{"formula": "BaFeBP2O9", "sg": "P-1", "xc": "DFT-HSE06", "computed minimum direct band gap [eV]": 4.04}
{"formula": "Na2LiScBr6", "sg": "R3", "xc": "DFT-HSE06", "computed minimum direct band gap [eV]": 4.63, "computed band gap in the presence of spin-orbit coupling [eV]": 4.43, "computed direct band gap with SOC [eV]": 4.49}
{"formula": "Ba2ZnAs2", "sg": "Ibam", "xc": "GW (G0W0@r²SCAN)", "computed minimum direct band gap [eV]": 1.53, "Z(VBM)": 0.76, "Z factor at the conduction band edge": 0.78, "computed band gap in the presence of spin-orbit coupling [eV]": 1.32, "computed direct band gap with SOC [eV]": 1.44}
{"formula": "K6Fe3Br14", "sg": "P1", "xc": "DFT-HSE06", "computed minimum direct band gap [eV]": 2.45}
{"formula": "LaLuCu2O2S2", "sg": "P4mm", "xc": "DFT-HSE06", "computed minimum direct band gap [eV]": 2.43, "computed band gap in the presence of spin-orbit coupling [eV]": 2.43}
{"formula": "InAlTe2", "sg": "R3m", "xc": "DFT-HSE06", "computed minimum direct band gap [eV]": 1.61}
{"formula": "K2Hf3O6(O2)", "sg": "Pmmn", "xc": "r²SCAN0", "computed minimum direct band gap [eV]": 4.99, "mass density [g cm⁻³]": 5.49, "decomposition energy (negative if stable) [meV atom⁻¹]": 110}
{"formula": "Al2VSe4", "sg": "P-3m1", "xc": "DFT-HSE06", "computed minimum direct band gap [eV]": 1.85}
{"formula": "CaV2O6", "sg": "Cmce", "xc": "DFT-HSE06", "computed minimum direct band gap [eV]": 4.49}
{"formula": "CuGaSiSe4", "sg": "I-4", "xc": "DFT-HSE06", "computed minimum direct band gap [eV]": 2.63, "computed band gap in the presence of spin-orbit coupling [eV]": 2.53}
{"formula": "GdSI", "sg": "Pmmn", "xc": "DFT-HSE06", "computed minimum direct band gap [eV]": 3.58}
{"formula": "Li2PaCl6", "sg": "P4_2/mnm", "xc": "DFT-HSE06", "computed minimum direct band gap [eV]": 3.45}
{"formula": "Ba3MgPu2O9", "sg": "P-3m1", "xc": "DFT-HSE06", "computed minimum direct band gap [eV]": 2.93}
{"formula": "BiScTe3", "sg": "R3m", "xc": "GW (G0W0@r²SCAN)", "computed minimum direct band gap [eV]": 1.45, "Z(VBM)": 0.76, "Z factor at the conduction band edge": 0.74}
{"formula": "ordered Mg1.5Hg0.5OF2", "sg": "Cmcm", "xc": "DFT-HSE06", "computed minimum direct band gap [eV]": 5.48, "mass density [g cm⁻³]": 4.32, "decomposition energy (negative if stable) [meV atom⁻¹]": -2}
{"formula": "MnGaIBr4", "sg": "P-1", "xc": "r²SCAN+U+rVV10", "computed minimum direct band gap [eV]": 2.62, "computed band gap in the presence of spin-orbit coupling [eV]": 2.51}
{"formula": "TlCuBr5", "sg": "C2/c", "xc": "DFT-HSE06", "computed minimum direct band gap [eV]": 1.69, "computed band gap in the presence of spin-orbit coupling [eV]": 1.39}
{"formula": "Na2CeNpTe4", "sg": "P2/m", "xc": "DFT-HSE06", "computed minimum direct band gap [eV]": 1.49}
{"formula": "Sr8Pa3RuF44", "sg": "P1", "xc": "DFT-HSE06", "computed minimum direct band gap [eV]": 2.63}
{"formula": "Bi2TiO5", "sg": "Cmc2_1", "xc": "DFT-HSE06", "computed minimum direct band gap [eV]": 3.92}
{"formula": "TlYMgBr6", "sg": "P-31c", "xc": "DFT-HSE06", "computed minimum direct band gap [eV]": 4.48, "computed band gap in the presence of spin-orbit coupling [eV]": 4.30, "computed direct band gap with SOC [eV]": 4.30}
{"formula": "CsAuI2Cl", "sg": "I4/mmm", "xc": "DFT-HSE06", "computed minimum direct band gap [eV]": 0.85, "computed band gap in the presence of spin-orbit coupling [eV]": 0.74, "computed direct band gap with SOC [eV]": 0.76}
{"formula": "YBiCr2O8", "sg": "F222", "xc": "DFT-HSE06", "computed minimum direct band gap [eV]": 1.70, "computed band gap in the presence of spin-orbit coupling [eV]": 1.62}
{"formula": "Cs3Sn2I2Br5", "sg": "I4/mmm", "xc": "DFT-HSE06", "computed minimum direct band gap [eV]": 1.33, "computed band gap in the presence of spin-orbit coupling [eV]": 1.11, "computed direct band gap with SOC [eV]": 1.11}
{"formula": "NiW2Se4Cl2", "sg": "P-3m1", "xc": "DFT-HSE06", "computed minimum direct band gap [eV]": 1.65}
{"formula": "C2H12N2O7P2", "sg": "P-1", "xc": "r²SCAN+rVV10", "computed minimum direct band gap [eV]": 6.30}
{"formula": "AgBi2VO6", "sg": "R3", "xc": "DFT-HSE06", "computed minimum direct band gap [eV]": 2.77, "computed band gap in the presence of spin-orbit coupling [eV]": 2.42, "computed direct band gap with SOC [eV]": 2.53}
{"formula": "Ag3Sn4SiP6", "sg": "I-42m", "xc": "DFT-HSE06", "computed minimum direct band gap [eV]": 0.74}
{"formula": "rhombohedral BS", "lab value": "band gap 3.1 eV (rhombohedral layered r-BS, powder, 300 K, UV-visible absorption spectroscopy)", "xc": "DFT-HSE06", "computed minimum direct band gap [eV]": 4.27, "computed band gap in the presence of spin-orbit coupling [eV]": 2.94}
{"formula": "Li3AlH6", "sg": "R-3", "xc": "DFT-HSE06", "computed minimum direct band gap [eV]": 4.92, "computed band gap in the presence of spin-orbit coupling [eV]": 4.67}
{"formula": "anti-Ruddlesden-Popper Ca4Sb2O", "sg": "I4/mmm", "xc": "GW (G0W0@r²SCAN)", "computed minimum direct band gap [eV]": 2.37, "Z(VBM)": 0.77, "Z factor at the conduction band edge": 0.78, "computed band gap in the presence of spin-orbit coupling [eV]": 1.96, "computed direct band gap with SOC [eV]": 2.20}
{"formula": "2H-NbS2", "sg": "P63/mmc", "xc": "r²SCAN+rVV10", "computed minimum direct band gap [eV]": 0.28}